Calculated properties

HSE predicts that tetragonal Hf2 In1 Li1 S6 (I4₁/amd, tetragonal) has a computed band gap E_g of 2.26 eV. HSE predicts that tetragonal As1 Cu1 Ga2 S2 (I-4m2, tetragonal) has a computed band gap E_g of 1.14 eV. HSE gives rhombohedral Li7 O6 Sb1 (R3, rhombohedral) a computed band gap E_g of 5.67 eV. r2SCAN+rVV10 gives C12H12N2O16Yb2 (P-1) a computed band gap E_g of 0.88 eV. r²SCAN gives monoclinic O7 Sn11 Ti3 (C2/m, monoclinic) a computed band gap E_g of 0.00 eV. HSE predicts that tetragonal As1 Ba4 O1 Sb1 (I4mm, tetragonal) has a computed band gap E_g of 1.20 eV. HSE gives tetragonal Ge3 Rh4 Sn1 Sr2 (P-4m2, tetragonal) a computed band gap E_g of 0.00 eV. HSE predicts that Cs2NaAuO (P4/mmm) has a computed band gap E_g of 1.71 eV. GW (G0W0 from r2SCAN) predicts that rhombohedral Ga1 Ni2 O6 Sb1 (R3, rhombohedral) has a computed band gap E_g of 2.62 eV. HSE gives monoclinic C1 Fe6 N2 (C2/m, monoclinic) a computed band gap E_g of 0.00 eV. HSE gives monoclinic Ac2 Cu1 O6 Sn1 (C2/m, monoclinic) a computed band gap E_g of 3.60 eV. r2SCANh predicts that monoclinic Na1 Nb5 O15 Rb4 (Pm, monoclinic) has a computed band gap E_g of 3.04 eV. HSE06+D3(BJ) predicts that triclinic C₈H₁₂N₄ (P-1, triclinic) has a computed band gap E_g of 4.84 eV. r²SCAN predicts that MgCuAgZn (F-43m) has a computed band gap E_g of 0.00 eV. HSE gives monoclinic Ni1 O16 Ti7 (P2₁/m, monoclinic) a computed band gap E_g of 2.51 eV. AM05 predicts that 4H-zinc(II) sulfide (ε_[11-20] = -1.2%, uniaxial) has a computed band gap E_g of 2.18 eV. Experiment gives unstrained ZnS (4H, P63mc) a band gap of 3.85 eV. HSE predicts that NASICON-type calcium zirconium phosphate has a computed band gap E_g of 6.34 eV. r²SCAN predicts that Pd5Ag2Au4 (P-1) has a computed band gap E_g of 0.00 eV. mTASK gives triclinic Al4 Br2 Cl1 I1 S4 (P1, triclinic) a computed band gap E_g of 4.80 eV. HSE gives monoclinic Bi2 Pt1 Se2 Sn2 (C2/m, monoclinic) a computed band gap E_g of 0.00 eV. LDA gives orthorhombic B3 Ga1 N4 (Imm2, orthorhombic) (under 8 GPa) a computed band gap E_g of 0.69 eV. HSE gives orthorhombic Co1 Hf2 Ni1 (Amm2, orthorhombic) a computed band gap E_g of 0.00 eV. GGA-PBEsol predicts that tetragonal Co3 Rh1 Zn4 (P4/mmm, tetragonal) has a computed band gap E_g of 0.00 eV. HSE predicts that tetragonal Ba2 Ir1 O4 Rb1 (I4/mmm, tetragonal) has a computed band gap E_g of 1.90 eV. HSE gives monoclinic Cl6 Cr1 Cu1 Na1 (C2, monoclinic) a computed band gap E_g of 2.70 eV. HSE06+D3(BJ) gives Sb2S3 (P21/c) (-1.6% biaxial strain in the (010) plane) a computed band gap E_g of 2.18 eV. Experiment gives unstrained Sb2S3 (Pnma) a band gap of 1.7 eV (0 K). HSE predicts that monoclinic Ag1 O8 Ru1 S2 (C2/m, monoclinic) has a computed band gap E_g of 2.39 eV. r²SCAN gives tetragonal Au4 Ba2 In3 Sb1 (P-4m2, tetragonal) a computed band gap E_g of 0.00 eV. HSE gives Zr4SiC2S (P-6m2) a computed band gap E_g of 0.00 eV. HSE gives argyrodite Cu₈SiS₆ a computed band gap E_g of 1.99 eV. In experiments on Cu8SiS6 (phase matching PDF 00-039-1198, Pmn21), the band gap is 1.84 eV (film, photoluminescence). RS-DDH gives orthorhombic Ba2 Cd1 S4 Sr1 (Cmmm, orthorhombic) a computed band gap E_g of 2.61 eV. GGA-PBEsol gives monoclinic Ba2 Bi1 Hf1 O6 (P2₁/c, monoclinic) (using the Sr₂HfBiO₆ cell parameters) a computed band gap E_g of 0.00 eV.